Computed values

[SevenNet-0 (machine-learned potential)] Hf₂CP [P3̄m1, #164]: lowest optical-branch frequency at the BZ center (negative for an imaginary mode) = 121.8 cm^-1
[r2SCAN+rVV10] NaI [Fm-3m]: density = 3.80 g/cm^3, energy relative to competing phases = -795 meV per atom, cohesive energy = 2.77 eV/atom [measured: density = 3.67 g/cm³ (undoped), cohesive energy = 2.63 eV per atom]
[DFT-r2SCAN] Li₃Au₃GeSb₂ [Imm2, #44]: formation energy per atom = -0.42 eV/atom
[DFT (LDA)] CaCAs2 [R-3m]: formation energy per atom = 0.34 eV/atom
[PET-OMAD-S (machine-learned potential)] BeH₂ [P4₂/mnm, #136]: lowest optical-branch frequency at the BZ center (negative for an imaginary mode) = 205.0 cm^-1
[r2SCAN, Reuss's bound at 300 K] PbBiO₂I [Cmcm, #63]: r2SCAN Reuss-averaged bulk modulus at 300 K = 38 GPa [measured: PbBiO2I (tetragonal Sillen X, I4/mmm): bulk modulus = 43 GPa (powder, 300 K, high-pressure synchrotron XRD)]
[RPBE] osbornite (TiN), +1% [111] uniaxial strain: V/N = 9.8 Å³/atom [measured: unstrained TiN (Fm-3m): volume = 9.49 Å³/atom (diffraction)]
[DFT-r2SCAN] CaMg₂TeO₆ [P1̄, #2]: density = 4.27 g/cm^3, energy relative to competing phases = 45 meV per atom, cohesive energy = 4.88 eV/atom
[WC] hexagonal diamond Si [P6₃/mmc, #194], under +1.5% shear between [11̄00] and [112̄0] (remark: without LO-TO splitting): highest-frequency Γ mode without LO–TO splitting = 512 cm^-1 [measured: unstrained Si (4-layer polytype, P63/mmc): highest zone-centre phonon = 516 cm⁻¹ (powder, Raman at room temperature)]
[SCAN] BeTe [F-43m], +1.2% biaxial strain in the (110) plane: V/N = 22.9 Å³/atom
[r2SCAN+rVV10] Ba2PCl [R-3m]: V/N = 34.8 Å³/atom [measured: volume = 35.15 Å³/atom (diffraction)]
[DFT-HSE06] AuScO₂ [R3̄m, #166]: calculated min. direct gap = 2.95 eV
[rev-vdW-DF2] LuOI [P4/nmm, #129]: formation energy per atom = -2.74 eV/atom
[DFT-r2SCAN] HfTaTc₂ [Fm3̄m, #225]: bulk modulus K = 233 GPa
[DFT (LDA)] Fe₃Au₅ [P2/m, #10]: density = 16.09 g/cm^3, mean NN distance = 2.644 angstrom, lattice constant a = 4.724 angstrom, cell parameter along the b axis = 2.825 angstrom, length of lattice vector c = 9.087 angstrom, lattice parameter β (conventional cell) = 101.2 degrees
[PBE, from the optical spectrum] CaInSn2 [P4/mmm], wavelength: 633, thickness: 10: plasma frequency of the Drude term = 7.30 eV
[HSE06+D3] In2ZrS4Cl2 [P-3m1]: formation energy per atom = -1.22 eV/atom
[DFT-r2SCAN] rocksalt NaBr: effective mass of electrons = 0.32 m_e
[DFT-r2SCAN] Cu₃GaTiSe₄ [P4̄3m, #215]: net magnetization = 0.00 μB/atom
[SCAN] NaLiNb₂O₆ [R3, #146]: calculated E_gap = 4.57 eV
[r2SCAN+rVV10] CuUBr₄ [C2/m, #12]: density = 5.61 g/cm^3, energy relative to competing phases = 136 meV per atom, cohesive energy = 3.88 eV/atom
[VASP (PBEsol with hybrid band edges)] GaAs with dopant densities of 10^20.4 cm⁻³ for Zn and 10^15 cm⁻³ for O after growth at 475 °C with anion share 0.9 (remark: an upper limit): log10 of the solubility limit in cm⁻³ = 10.00
[r2SCAN with independent particles and r2SCAN's gap] LT-Mg₂NiH₄, gap: own, wavelength: 589, thickness: 500: spread of the absorption onset energy E_onset between polarisations = 0.24 eV, linear absorption coefficient at a wavelength of 589 nm = 0.23 per μm, theoretical maximum solar cell efficiency for a film 500 nm thick = 16.1 %, ε∞ (IPA) = 6.80
[DFT-HSE06] NaY(CO₃)₂ [R3̄, #148]: calculated min. direct gap = 6.89 eV, density = 3.13 g/cm^3, energy relative to competing phases = -2 meV per atom
[anisotropic Eliashberg theory in PBEsol] NaAuBi [F4̄3m, #216]: superconducting transition temperature from anisotropic Eliashberg theory = 0.0 K
[PET-OMat-S (machine-learned potential)] YNiC₂ [Amm2, #38]: V/N = 12.2 Å³/atom
[r2SCAN+SOC] C15 YRh₂: V/N = 17.6 Å³/atom [measured: volume = 17.29 Å³/atom (diffraction)]
[DFT-r2SCAN] Li₄Pd₂SiAs [P4̄m2, #115]: width of the transparency window above the lowest plasmon = 0.00 eV, photon-energy span of the hyperbolic band = 0.00 eV, C*ab = 60, color coordinate L* = 84, a* = 0.00, colour coordinate b* = 60
[r2SCAN+rVV10] CsInZr₂O₆(010) [C2/m, #12]: surface ionization potential (IP) = 4.41 eV
[PET-MAD-S 1.6 (machine-learned potential)] YScGaN₃ [P3m1, #156]: lowest optical-branch frequency at the BZ center (negative for an imaginary mode) = 88.93 cm^-1
[DFT-HSE06] HgZn₃Ge₂S₈ [C2, #5]: calculated min. direct gap = 3.12 eV
[DFT-r2SCAN] LuZnIn [P6₃mc, #186]: rigidity modulus = 56 GPa, E-modulus = 135 GPa